r²SCAN run on hafnium nickel silicide HfNi6Si4 (space group R-3m), neutral vacancy on the Ni sublattice, Ni-rich growth conditions finished: E_form = 1.29 eV
r²SCAN run on scandium copper silicide Sc2CuSi (space group Amm2) finished: R at λ = 450 nm = 42 %, R at λ = 550 nm = 52 %, R at λ = 633 nm = 53 %, R at λ = 650 nm = 51 %
r²SCAN run on lead chromium protactinium oxide PbCrPaO6 (space group P312) finished: m*_DOS (electrons) = 1.4 m_e, effective conduction band density of states (300 K) = 4.1e+19 cm⁻³, energy separation to the next conduction band of the same spin = 0.22 eV, hole effective mass = 5.0 m_e, hole DOS effective mass = 6.0 m_e, valence-band effective DOS at 300 K = 3.7e+20 cm⁻³
r2SCAN+U run on potassium lithium manganese oxide KLiMnO2 (space group C2/m) finished: K/μ = 2.18, longitudinal sound velocity vL = 5.44 km/s, sound velocity vT (shear mode) = 2.90 km/s, vm = 3.24 km/s, θ_Debye = 406 K, minimum phonon thermal conductivity = 1.1 W/m·K
r2SCAN+rVV10 run on Fm-3m Au(110) on a P-4m2 InGaP2(100) [zincblende (110)] substrate finished: closest atomic contact across the interface = 2.35 angstrom, interface dipole potential step ΔV = 0.418 eV
r²SCAN run on Ca3Ge0.381Sn0.619O (space group Pm-3m), randomly substituted solid solution finished: ⟨dNN(Ca–Ge)⟩ = 3.35 angstrom, ⟨dNN(Ca–Sn)⟩ = 3.39 angstrom
r2SCAN+rVV10 run on beta-Ge3N4 (space group P63/m), Cu substituting for Ge, 1 in 18 finished: substitutional energy = 4.94 eV
r²SCAN run on ordered Hg0.25Zn0.75S (space group Pmn2_1) (remark: signs depend on the cell's orientation) finished: piezoelectric constant d15 = -7.2 pC/N, piezoelectric constant d24 = -7.2 pC/N, piezoelectric constant d31 = -2.3 pC/N, piezoelectric constant d32 = -2.4 pC/N, piezoelectric constant d33 = 3.7 pC/N
r²SCAN run on Hf2VAl3 (space group R-3m) finished: logarithmic volume derivative of the magnetic moment = 1.23, bulk modulus under hydrostatic loading = 128 GPa
HSE06 run on copper gallium sulfide (space group Pmn2_1) finished: calculated direct band gap = 0.80 eV, calculated electronic band gap Eg with SOC included = 0.72 eV, calculated min. direct gap (incl. SOC) = 0.80 eV [lab value: CuGaS2 (chalcopyrite, I-42d): band gap = 2.43 eV (300 K); CuGaS2 (I-42d): band gap = 2.53 eV (with an exciton binding energy of 29 meV added, extrapolated to 0 K, by photoluminescence, on a single crystal)]
HSE06 run on Au2Cu2TiS4 (space group I-42m), on the lattice of Ag2Cu2TiS4 finished: calculated direct gap Eg,dir = 2.175 eV
r2SCAN+rVV10 run on Ge2SiAs3 (space group C2/m) finished: mh* along a = 0.21 m_e, mh* along b = 0.68 m_e, effective mass of holes along c* = 7.2 m_e